{"formula": "CsKCaH4", "sg": "I4mm", "xc": "r2SCAN", "volume [Å³/atom]": 21.6}
{"formula": "B33 HfNi", "xc": "r2SCAN", "volume [Å³/atom]": 15.9}
{"formula": "Bi1 Nb11 O40 Rb1 Sr8 Tl3", "sg": "Pm", "xc": "r2SCANh", "volume [Å³/atom]": 14.6}
{"formula": "Hf2 Si1 Zn1", "sg": "P21/m", "xc": "PBEsol", "volume [Å³/atom]": 17.3}
{"formula": "SmMnGa", "sg": "P4/nmm", "xc": "SevenNet-l3i5 (machine-learned potential)", "volume [Å³/atom]": 21.1}
{"formula": "Ca3 Ga4 Rh2", "sg": "C2/m", "xc": "r2SCAN", "volume [Å³/atom]": 21.0}
{"formula": "Bi2 Sc1 Se4", "sg": "R-3m", "xc": "GFN1-xTB (tight binding)", "remark": "doubtful: it relaxed to a cell whose proportions differ from the given one's by over 8%", "volume [Å³/atom]": 22.7}
{"formula": "Fe5 Pd1", "sg": "P4/mmm", "xc": "r2SCAN", "volume [Å³/atom]": 12.4}
{"formula": "Ag1 Ge2 Zr2", "sg": "P4/mbm", "xc": "r2SCAN", "volume [Å³/atom]": 18.6}
{"formula": "Fr1 Se2 Y1", "sg": "R-3m", "case": "-1.6% [11-20] uniaxial strain", "xc": "mBEEF", "volume [Å³/atom]": 33.7}
{"formula": "Ru3 W1", "sg": "P63/mmc", "xc": "MACE-MPA-0 (machine-learned potential)", "volume [Å³/atom]": 14.5}
{"formula": "tetragonal Bi4Ti3O12", "case": "external pressure of 5 GPa", "xc": "r2SCAN", "volume [Å³/atom]": 12.2, "lab value": "Bi4Ti3O12 (Fmmm) at ambient pressure: volume 12.97 Å³/atom (diffraction)"}